Computed values

formula, symmetry, case, theory, remark, result, experiment
sulfur(VI) oxide, P2₁/c, +2.25% [001]/[010] shear strain, HSE06+BSE, -, binding energy of the lowest direct exciton 2.232 eV; energy of the lowest bright exciton 5.806 eV; onset of strong absorption (10 per μm) 5.662 eV; reflectance at 589 nm 6.724 %; refractive index at 589 nm 1.700, -
barium nitridoborate, P2₁2₁2₁, -, r²SCAN, -, elastic constant (C11) 81.6 GPa; elastic constant (C12) 43.7 GPa; elastic constant (C13) 46.7 GPa; elastic constant (C22) 95.9 GPa; elastic constant (C23) 43.3 GPa; elastic constant (C33) 90.2 GPa, -
RbTlSe₄, Cm, -, r²SCAN+rVV10, -, states at Fermi level with spin-orbit coupling 0.08 per eV per atom, -
Sr2CaPd9, R-3m, -, r²SCAN, -, width of hyperbolic range 0.00 eV; mean interband ε2 from 800 to 2500 nm 37, -
ZrIrSi, Pnma, "(001) surface plane, Ir termination above Si", r²SCAN, -, tensile surface stress averaged over directions 1.7 N/m, -
BaRh₂Cu, R3m, -, r²SCAN, -, mean Bader basin volume (Ba) 28.5 Å³; mean Bader basin volume (Rh) 22.6 Å³; mean Bader basin volume (Cu) 16.5 Å³, -
Rb₂Si₂Te₂S₃, P2₁3, temperature: 300, "Boltzmann equation in PET-MAD, on a structure that the potential relaxed and DFT didn't", -, "mean width of the phonons, as a share of their frequency, at 300 K by the Boltzmann equation in a learned potential 13.84 %", -
Ga₅AlN₆, C222, -, GGA-PBEsol, -, lowest optical phonon at the zone centre (negative if imaginary) 170.7 cm⁻¹; mean electronic relative permittivity 5.699; mean lattice thermal conductivity at 300 K 108.1 W/(m K); mean lattice thermal conductivity at 300 K with a single isotope of each element 118.4 W/(m K); long-wavelength refractive index (mean over directions) 2.387, -
Ba2CuSb3, Fmmm, -, r²SCAN+rVV10, -, colour CIELAB (L*) 73; colour CIELAB (a*) 1; colour CIELAB (b*) 0.00; colour CIELAB (C*) 1, -
C₁₄H₁₄FeO₇, P2₁, -, HSE, -, calculated band gap 4.6 eV, -
Sc₄In₂O₉, P3̄c1, "nitrogen dopant on an oxygen site, 6f position, fractional coordinates 0.31, 0, 0.25", HSE, further charges may be stable, transition level above valence band (+3/+2) 1.33 eV; transition level below conduction band (+3/+2) 4.10 eV; transition level above valence band (+2/0) 1.62 eV; transition level below conduction band (+2/0) 3.80 eV; transition level above valence band (0/-1) 2.23 eV; transition level below conduction band (0/-1) 3.20 eV, -
Ba₂Mn(OH)₆, P2₁/c, -, r²SCAN+U, -, gap slope with pressure 78.9 meV/GPa; calculated gap slope with log volume -3.44 eV; calculated least direct gap slope with log volume -3.43 eV; log moment slope with log volume 0.01; hydrostatic bulk modulus 43.6 GPa, -
MnSnF₆, R3̄, -, "r²SCAN+DMFT at 600 K, paramagnetic", -, largest instantaneous local moment along one axis by DMFT 4.92 μB; paramagnet's largest lasting local moment along one axis by DMFT 4.92 μB; gap of the paramagnet by DMFT 3.62 eV, -
Ba₂AlNpTe₅, Cmc2₁, -, r²SCAN+rVV10, -, cohesive energy 4.34 eV/atom; density 6.00 g/cm³; formation energy with spin-orbit coupling -1.466 eV/atom, -
strontium yttrate, Cmcm, electrons as charge carriers, HSE06+SOC, -, Seebeck coefficient at 900 K (doping 1e+18 per cm³) -602 μV/K; Seebeck coefficient at 900 K (doping 1e+19 per cm³) -404 μV/K; Seebeck coefficient at 900 K (doping 1e+20 per cm³) -214 μV/K; Seebeck coefficient at 900 K (doping 1e+21 per cm³) -70 μV/K, -
Sc₂O₂Te, I4/mmm, p-type conduction, HSE06+SOC, -, highest power factor over relaxation time (300 K) 32 ×10¹⁰ W/(m K² s); highest power factor over relaxation time (600 K) 64 ×10¹⁰ W/(m K² s); highest power factor over relaxation time (900 K) 96 ×10¹⁰ W/(m K² s), -
LaNi₃GaB, P6/mmm, -, r²SCAN, -, field gradient Vzz (Ni) -1.83 ×10²¹ V/m²; field gradient's asymmetry (Ni) 0.36; quadrupole coupling size (Ni) 7.17 MHz; highest NQR line (Ni) 3.66 MHz; field gradient Vzz (Ga) -7.09 ×10²¹ V/m²; field gradient's asymmetry (Ga) 0.00, -
UNb₃O₁₀, Fddd, -, r²SCAN+U shifted to the HSE06 gap, -, refractive index at long wavelengths 2.22; electronic permittivity 4.94; refractive index at 589 nm 2.31; birefringence at long wavelengths 0.075; birefringence at 589 nm 0.070; onset of direct absorption at 1 per μm 3.88 eV, -
Rb₂NiCl₅, I4mm, "(100) surface plane, t_film = 10.5 Å", r²SCAN, -, surface ionization energy 6.8 eV, -
trimanganese silicide, Pm3̄n, in the Mo₃Si lattice, TM, -, calculated band gap 0.0 eV, "unstrained Mn3Si (Fm-3m): band gap = 0 eV (a metal, no gap)"
WFePt4, P4/mmm, -, r²SCAN, -, "electrons per atom (filled shells, W 5d) 4.9; band centre from the Fermi level (filled shells, W 5d) -3.50 eV; electrons per atom (filled shells, Fe 3d) 6.5; band centre from the Fermi level (filled shells, Fe 3d) -3.57 eV; electrons per atom (filled shells, Pt 5d) 9.0; band centre from the Fermi level (filled shells, Pt 5d) -3.79 eV", -
Ca₂PdCu, Fm3̄m, -, r²SCAN, -, "electrons per atom (filled shells, Pd 4d) 9.7; band centre from the Fermi level (filled shells, Pd 4d) -2.92 eV; electrons per atom (filled shells, Cu 3d) 9.9; band centre from the Fermi level (filled shells, Cu 3d) -2.92 eV", -
Fm-3m TiN(100) on P63/mmc SrIn2P2(0001), -, -, r²SCAN+rVV10, this method failed a lab check: work of separation, work of separation 1.25 J/m², -
LaPtZn₂, Cmcm, -, r²SCAN, -, permittivity at 633 nm (ε1) 3.2; permittivity at 633 nm (ε2) 22, -
Ac₂HgO₂S₂, P3̄m1, -, r²SCAN+rVV10, -, energy above hull 103 meV/atom; cohesive energy 5.33 eV/atom; density 6.97 g/cm³; formation energy with spin-orbit coupling -2.435 eV/atom, -
ScTi₂VO₆, P1, -, r²SCAN+U, -, vibrational free energy (50 K) 69 meV/atom; vibrational free energy (100 K) 68 meV/atom; vibrational free energy (200 K) 62 meV/atom; vibrational free energy (298 K) 49 meV/atom; vibrational free energy (600 K) -28 meV/atom; vibrational free energy (1000 K) -185 meV/atom, -
Mg₂TaMoO₆, P2₁/m, -, r²SCAN+U, -, quadrupole coupling size (Mo) 3.33 MHz; highest NQR line (Mo) 0.945 MHz, -
La₂BiTe, I4₁/amd, -, r²SCAN+SOC, -, volume 36 Å³ per atom, -
amorphous Sc2O3, -, Hf on Sc's site, HSE, this method missed its lab check; a learned potential made the glass; only 2 of 6 sites gave a value, standard deviation over sites of the vertical level above valence band (charge 0 to +1) 0.13 eV, -
C₅H₉NO₃, P2₁/c, -, r²SCAN+rVV10, -, nearest neighbours (H–O) 0.99 Å; nearest neighbours (H–N) 1.02 Å; nearest neighbours (C–H) 1.09 Å; nearest neighbours (C–O) 1.23 Å; nearest neighbours (C–N) 1.34 Å, -
Ca₂YSnO, P4/mmm, -, r²SCAN, -, field gradient Vzz (Sn) -1.34 ×10²¹ V/m²; field gradient's asymmetry (Sn) 0.00; field gradient Vzz (O) 0.43 ×10²¹ V/m²; field gradient's asymmetry (O) 0.00; quadrupole coupling size (O) 0.268 MHz; highest NQR line (O) 0.080 MHz, -
NbPd₇, I4/mmm, "(100) surface plane, t_film = 7.8 Å", r²SCAN+SOC, -, work function 4.8 eV, -